orthorhombic Li4MnZr2Br12 (Cmmm) by a learned potential, at 300 K with vibrations, on a structure that the potential relaxed and DFT didn't → MLIP atomic volume at room temperature with phonon contributions 25.67 Å³ per atom
zinc-blende ZnS (F-43m), -1.5% uniaxial deformation along [001] by PET-OMat-S (machine-learned potential) → average κ_L at room temperature 35.64 W m⁻¹ K⁻¹, κ_L (⊥ c, 300 K) 34.92 W m⁻¹ K⁻¹, lattice thermal conductivity κ_L along c at room temperature 37.08 W m⁻¹ K⁻¹, average κ_L at room temperature (isotopically pure) 40.00 W m⁻¹ K⁻¹; vs experimental value: unstrained ZnS (F-43m): thermal conductivity 27 W/(m K) (m-ZnS grade); unstrained ZnS (sphalerite, F-43m): thermal conductivity 26.6 W/(m K); unstrained ZnS (zincblende, F-43m): thermal conductivity 26.4 W/(m K) (273 K, natural mineral)
hexagonal ZrCoSn (P-62m) by r2SCAN → E_f -0.44 eV per atom
tetragonal Ti2Mo2CN (I-4m2) by PBE → E_f -0.61 eV per atom
cubic AcReN3 (Pm-3m) by r2SCAN+rVV10 → net magnetization 0.00 Bohr magnetons per atom
rhombohedral NaInSe2 (R-3m), (0001) biaxial strain, ε = +2.4% by HSE06@PBE → calculated E_g (direct) 1.982 eV
tetragonal LiMn2CuAs2 (P-4m2) by r2SCAN → maximum local magnetic moment 3.98 Bohr magnetons, magnetization 0.00 T, energy gain of the FM state over the most stable alternative spin configuration -403 meV per magnetic atom
cubic perovskite CaSnO3 (Pm-3m) by HSE06@PBE → calculated VBM–CBM gap 3.06 eV; vs experimental value: CaSnO3 (orthorhombic perovskite, Pnma): band gap 4.4 eV
L12 LuAl3 (Pm-3m) by PBEsol → electrical resistivity at 300 K 7.3 μΩ cm
RuAg (R-3m) by PBEsol → frequency of the lowest Γ-point optical mode (negative values denote imaginary frequencies) 109.3 cm⁻¹
monoclinic BaSrC4 (C2) by r2SCAN → crystallographic density D_x 3.56 g/cc, cohesive energy E_c 5.82 eV per atom
ThNCl (P4/nmm) by r2SCAN → crystallographic density D_x 7.98 g/cc, ΔE vs. competing phases -318 meV per atom, cohesive energy E_c 6.45 eV per atom
orthorhombic LiBaBSe3 (P212121) by HSEsol → net magnetization 0.00 Bohr magnetons per atom
tetragonal Li2Sn (I4/mmm) by r2SCAN → crystallographic density D_x 3.95 g/cc, ΔE vs. competing phases 22 meV per atom, cohesive energy E_c 2.53 eV per atom, DOS at the Fermi level 0.21 per eV per atom
trigonal GaAl2N3 (P3m1), -3% (0001) biaxial strain, out-of-plane dimension fixed by PBE → calculated VBM–CBM gap 2.92 eV; vs experimental value: GaAl2N3 (alloy, P63mc): band gap 4.87 eV (film, optical transmittance and reflectance)
monoclinic BaRu(CN)2 (P21/m) by r2SCAN → crystallographic density D_x 3.85 g/cc, ΔE vs. competing phases 439 meV per atom, cohesive energy E_c 5.71 eV per atom, DOS at the Fermi level 0.18 per eV per atom
AlB2 (P6/mmm) by r2SCAN → crystallographic density D_x 3.18 g/cc, ΔE vs. competing phases 18 meV per atom, cohesive energy E_c 5.37 eV per atom, DOS at the Fermi level 0.12 per eV per atom; vs experimental value: density 3.19 g/cm³ (298 K)
monoclinic CoPd2Te4 (C2/m), double counting: fixed, kelvin: 600 by PBEsol+DMFT at 600 K with a fixed double counting, paramagnetic → charge gap of the paramagnetic DMFT solution 0.0 eV, DMFT mass renormalization 1.4, DMFT-calculated electronic heat capacity coefficient per f.u. 16.3 mJ/(mol K²), max. long-lived local moment m_z (DMFT, PM phase) 0.5 Bohr magnetons, largest DMFT instantaneous on-site magnetic moment (z component) 1.49 Bohr magnetons
rhombohedral RbSe3Cl (R3m) by PBEsol (remark: doubtful: the cell is unstable against strain in DFT) → elastic constant C11 -33.27 GPa, elastic constant C12 84.25 GPa, elastic constant C13 3.23 GPa, elastic constant C33 29.39 GPa, elastic constant C44 -0.70 GPa
hexagonal NaNpO2(BO3) (P63/mmc) by r2SCAN → maximum local magnetic moment 0.79 Bohr magnetons, magnetization 0.00 T
tetragonal MoZrTiN3 (I4mm) by PBEsol → calculated VBM–CBM gap 0.00 eV
hexagonal Li2CuP (P63/mmc) by r2SCAN → modulus of rigidity (G) 50 GPa, E 119 GPa
trigonal BeZnSeTe (P3m1), (0001) biaxial strain, ε = -1.5% by PBE → ε_s 9.3
rhombohedral TiWMoB6 (R3m) by r2SCAN → crystallographic density D_x 8.14 g/cc, cohesive energy E_c 6.80 eV per atom, DOS at the Fermi level 0.28 per eV per atom